r²SCAN gives CsNbO$_2$F$_2$ (Amm2, orthorhombic) a crystal density of 4.73 g/cm3 and an E$_{coh}$ of 5.54 eV atom⁻¹.

r²SCAN gives LiCdBS$_3$ (P1, triclinic) a net spin moment of 0.00 Bohr magnetons per atom.

r²SCAN predicts that Ba$_3$O(CO$_4$) (C2/c, monoclinic) has a crystal density of 5.94 g/cm3, an energy relative to competing phases of 48 meV per atom and an E$_{coh}$ of 5.64 eV atom⁻¹.

HSE06 predicts that M'-lutetium orthotantalate (P2/c, monoclinic) has a theoretical band-gap energy of 5.75 eV.

LDA predicts that LaB$_2$C$_2$ (P4/mbm, tetragonal) has a formation enthalpy of -0.47 eV atom⁻¹.

MACE-MPA-0 (machine-learned potential) predicts that LaTiO3 (R-3c) has an average volume per atom of 12.5 Å3/atom. In the lab, LaTiO3 (Pm-3m) shows a volume of 12.05 Å³/atom (diffraction).

r²SCAN+rVV10 gives WO(P$_2$O$_7$) (C2/m, monoclinic) an average volume per atom of 12.1 Å3/atom.

r²SCAN+rVV10 predicts that UON (R-3m) has a site magnetic moment (max.) of 1.07 Bohr magnetons, a magnetic polarization J of 0.31 T and a magnetic energy difference ΔE = E$_{other}$ − E$_{FM}$ (lowest-energy other order) of 7 meV per magnetic atom.

r²SCAN predicts that Ca$_2$ZnP$_2$ (Cmc2$_1$, orthorhombic) has a Fröhlich polaron coupling constant α$_e$ of conduction-band electrons of 0.74, an electron Fröhlich polaron binding energy E$_{pol}$ of 28.7 meV, a Fröhlich α$_h$ of 0.79, a large hole polaron binding energy of 30.7 meV and an average energy of the polar LO modes of 39 meV.

HSE06 gives arsenious oxide (As$_2$O$_3$) (Cc, monoclinic) a theoretical band-gap energy of 5.12 eV. When As2O3 (monoclinic, P21/c) is measured, the band gap is 4.0 eV.

r²SCAN+rVV10 gives Rb$_3$KS$_2$ (P4$_2$/mcm, tetragonal) a formation enthalpy of -1.23 eV atom⁻¹.

PBE predicts that TlPd$_2$O$_4$ (I4$_1$/a, tetragonal) has a net spin moment of 0.00 Bohr magnetons per atom.